DFT results

According to DFT (r2SCAN), rhombohedral barium carbonate [R3m] has a cell parameter a of 5.366 angstrom, a density ρ of 4.393 g/cm3, an average nearest-neighbor distance of 1.582 angstrom, a shortest O nearest-neighbour distance of 1.294 angstrom and a maximum first-shell bond length around oxygen of 1.294 angstrom. In the lab, BaCO3 (Pnma) shows a density of 4.3 g/cm³ (synthetic).
According to DFT (PBEsol), tetragonal KLiS [P4/nmm] has a cell parameter a of 4.272 angstrom, a cell parameter along the c axis of 6.911 angstrom, a density ρ of 2.057 g/cm3, an average nearest-neighbor distance of 2.727 angstrom and an average distance from S to its 4 nearest neighbors of 2.502 angstrom. When it is measured, a = 4.318, c = 6.962 Å (anti-PbFCl).
At the DFT (PBEsol) level, an aluminum dopant on a silicon site (Al_Si) (site 9 of 9) in triclinic ordered Sn0.25Si0.75 [P1] (1 of 18 replaced) shows a cell parameter a of 3.936 angstrom, a length of lattice vector b of 7.112 angstrom, a cell parameter along the c axis of 10.80 angstrom, an average of the 4 shortest interatomic distances from the doping site of 2.510 angstrom and a per-atom volume change ΔV/V0 of 0.497 %.
According to PBE+D3(BJ), an antimony dopant on a molybdenum site (Sb_Mo) (next to 6 Se) in trigonal W2Mo2S3Se5 [P3m1] (1 of 6 replaced) has a cell parameter a of 3.261 angstrom, a cell parameter along the c axis of 25.07 angstrom, an average of the 6 shortest interatomic distances from the doping site of 2.715 angstrom and a per-atom volume change ΔV/V0 of 2.092 %.
At the DFT (r2SCAN) level, CaZn2Sb2 [P-3m1] shows a cell parameter a of 4.444 angstrom, a cell parameter along the c axis of 7.469 angstrom, a density ρ of 5.385 g/cm3 and an average nearest-neighbor distance of 2.794 angstrom. As measured, it has a = 4.434, c = 7.449 Å (trigonal CaAl2Si2 type, 173 K, single crystal x-ray diffraction).
According to DFT (PBEsol), chalcopyrite ZnGeP2 [I-42d] has a cell parameter a of 5.426 angstrom, a cell parameter along the c axis of 10.71 angstrom, a density ρ of 4.213 g/cm3 and an average nearest-neighbor distance of 2.336 angstrom. Measurements on it find a = 5.465, c = 10.708 Å (chalcopyrite, single crystal) and a density of 4.17 g/cm³ (chalcopyrite).
According to DFT (PBEsol), α-molybdenum diboride (under 8 GPa pressure) has a cell parameter a of 2.997 angstrom, a cell parameter along the c axis of 3.248 angstrom, a density ρ of 7.728 g/cm3, an average nearest-neighbor distance of 1.944 angstrom, a shortest Mo nearest-neighbour distance of 2.373 angstrom and a maximum first-shell bond length around molybdenum of 2.373 angstrom. Experimentally, MoB2 (P6/mmm) at ambient pressure has a = 3.039, c = 3.055 Å (diffraction). Experimentally, MoB2 (hexagonal, P6/mmm) at ambient pressure has a density of 7.8 g/cm³.
At the PBE+U level, orthorhombic CdCr2P2O10 [Fddd] shows a cell parameter a of 7.212 angstrom, a length of lattice vector b of 11.50 angstrom and a cell parameter along the c axis of 16.09 angstrom.
According to DFT (PBEsol), α-zirconium [P6_3/mmc] has a cell parameter a of 3.184 angstrom, a cell parameter along the c axis of 5.118 angstrom, a density ρ of 6.744 g/cm3, an average nearest-neighbor distance of 3.151 angstrom, a shortest Zr nearest-neighbour distance of 3.151 angstrom and a maximum first-shell bond length around zirconium of 3.184 angstrom. In experiments on it, a = 3.23, c = 5.14 Å (hcp, 298 K) and the density is 6.52 g/cm³ (α, hcp, 293 K).
At the DFT (PBEsol) level, RbLiS [P4/nmm] shows a cell parameter a of 4.366 angstrom, a cell parameter along the c axis of 7.194 angstrom, a density ρ of 3.014 g/cm3 and an average nearest-neighbor distance of 2.777 angstrom. As measured, it has a = 4.424, c = 7.255 Å (diffraction).
At the DFT (r2SCAN) level, hexagonal NbSiC2 [P6_3mc] shows a cell parameter a of 3.201 angstrom, a cell parameter along the c axis of 11.10 angstrom, a density ρ of 4.892 g/cm3 and an average nearest-neighbor distance of 1.960 angstrom.
According to DFT (PBEsol), Cu3Au-type HfRh3 has a cell parameter a of 3.889 angstrom, a density ρ of 13.76 g/cm3 and an average nearest-neighbor distance of 2.750 angstrom. In experiments on it, a = 3.912 Å (experimental value quoted from earlier work).